Computed values

According to HSE06@PBE, KSbSe2 (P2/c) (+4.5% uniaxial strain along [001]) has a computed band gap of 1.85 eV. According to DFT-r2SCAN, Ti (#191) (applied [11-20]–[0001] shear of +1.5%) has a density of states within about 0.2 eV of the Fermi level of 0.809 states/eV per atom, a mean Fermi velocity of 2.161 10⁵ m/s, a Drude plasma energy (mean over directions) of 2.713 eV, a resistivity times mean free path, ρλ (mean over directions) of 19.69 10⁻¹⁶ Ω m², an energy relative to the unstrained cell of 0.779 meV/atom and a shear stress of 0.969 GPa. When unstrained Ti (P63/mmc) is measured, the plasma energy is 2.52 eV (Drude fit by eye to infrared optical constants). At the DFT (LDA) level, a (111)-oriented surface of fluorite-type NiSi2 (film 15.6 angstroms in thickness) shows a work function of 4.75 eV. When NiSi2 (Fm-3m) is measured, the work function is 5.03 eV. At the DFT (LDA) level, Sc2Ru6C (Fm-3m) shows a formation energy of -0.19 eV per atom. According to r2SCAN with spin-orbit coupling, self-consistent, ScCo2Sn (#225) has a self-consistent anisotropy constant K in r2SCAN of -0.66 MJ/m³ and a self-consistent anisotropy energy per magnetic atom in r2SCAN of -0.124 meV. According to DFT-PBEsol, D022 NbGa3 (biaxially strained by -1.5% in the (001) plane) has a phonon-limited resistivity at 300 K of 20.0 μΩ cm. At the PBE0 level, 2H-CuScO2 shows a computed smallest direct gap of 4.479 eV. Measurements on CuScO2 (3-layer polytype, R-3m) find an optical gap of 3.88 eV (powder, UV-vis absorption spectra). At the r2SCAN+U level, MnO (#38) shows a volume of 13.1 Å³ per atom. Experimentally, MnO (Fm-3m) has a volume of 10.99 Å³/atom (diffraction). According to SevenNet-0+D3(BJ) (machine-learned potential), a 2D slab of WSTe (#160) (4 layers thick) has a cleavage energy of 0.69 J/m². At the DFT-PBEsol level, griceite (LiF) (+1.5% uniaxial deformation along [001], cell otherwise fixed) (remark: doubtful) shows an electron effective mass of 0.87 electron masses. According to DFT-PBEsol, CsO (#71) (biaxially strained by +2.4% in the (001) plane) has an energy relative to the unstrained cell of 3.921 meV/atom and a mean in-plane stress, positive in tension of 1.142 GPa. At the rigid-ion Morse (force field) level, ZrTi3O8 (P2/m) (-3% biaxial strain in the (100) plane) shows a volume of 10.7 Å³ per atom. At the DFT-r2SCAN level, BaMnAs (#129) shows a largest atomic moment of 3.90 μB, a magnetisation of 0.00 T, a size of the spin polarisation at Fermi level of 0.0 % and a lead of parallel spins over the best other order of -213 meV per magnetic atom. At the GW (G0W0 from PBE) level, ordered Mg0.5Zn0.5O (#123) (biaxially strained by +1.2% in the (001) plane) shows a computed band gap of 3.19 eV. As measured, Mg0.5Zn0.5O (alloy) has a band gap of 4.5 eV (film, metastable solid solution). At the DFT (LDA) level, half-Heusler TiCoAs (#216) shows a lowest optical phonon at the zone centre (negative if imaginary) of 266.5 cm⁻¹. At the DFT-r2SCAN level, Ba8SrTe3O18 (#14) shows a volume of 16.3 Å³ per atom.